First-principles data

formula, symmetry, system, functional, result, experiment
monoclinic GeSi4C, Cm, "(010) slab, thickness t = 3.6 Å", DFT (LDA), VBM depth below vacuum 5.3 eV, -
orthorhombic Cs2CaMgBi2, Ibam, -, r2SCAN+rVV10, V/N 41 Å³ per atom, -
monoclinic KBaRuO4, C2/m, -, DFT (r2SCAN), energy above the convex hull of competing phases 15 meV per atom, -
tetragonal SrCdSbH, P4/nmm, -, DFT (r2SCAN), "orientationally averaged coefficient of linear thermal expansion αL at 300 K from fully quasiharmonic r²SCAN calculations 20.8 ppm/K; r²SCAN percentage of the remaining modes' thermal expansion offset at 300 K by modes that stiffen with increasing volume 0.0 %; adiabatic temperature change with pressure dT_ad/dP (300 K, r2SCAN) 11.5 K/GPa", -
orthorhombic LiOH·H2O, Pmc2_1, -, r2SCAN+rVV10, D_calc 1.57 g/cm3; atomisation energy per atom 3.76 eV atom⁻¹, LiOH(H2O) (C2/m): density 1.51 g/cm³ (293 K)
BaRh3P3, Fmmm, -, r2SCAN+rVV10, D_calc 6.12 g/cm3; energy above the convex hull of competing phases 36 meV per atom; atomisation energy per atom 5.31 eV atom⁻¹; DOS(EF) 0.43 per eV per atom, -
wurtzite BN, -, "biaxial ε∥ = +1%, (10-10) plane", HSE06@PBE, computed minimum direct band gap 9.901 eV, "BN (hexagonal (h-BN), P63/mmc): smallest direct gap 6.4 eV (film, 300 K, photocurrent spectroscopy)"
orthorhombic BeO, Pbam, "temperature: 300, bands: hse06, carriers: holes, doping: 19", perturbation theory (r2SCAN), AMSET input high-frequency relative permittivity 2.9, -
triclinic Ag2RuAsO6, P1, -, DFT (r2SCAN), D_calc 6.53 g/cm3; energy above the convex hull of competing phases 22 meV per atom; atomisation energy per atom 4.08 eV atom⁻¹, -
rhombohedral Cu4Zn3Ga6, R3, spin-unpolarized, DFT (r2SCAN), D_calc 7.55 g/cm3; atomisation energy per atom 2.80 eV atom⁻¹; DOS(EF) 0.286 per eV per atom, -
Lu3InP, Pm-3m, -, PET-OMAD-S (machine-learned potential), incompressibility 70 GPa, -
MoVS3Te, Pm, "sheet, 2 layers", PBE+D3(BJ), energy of cleavage 0.6 J/m^2, -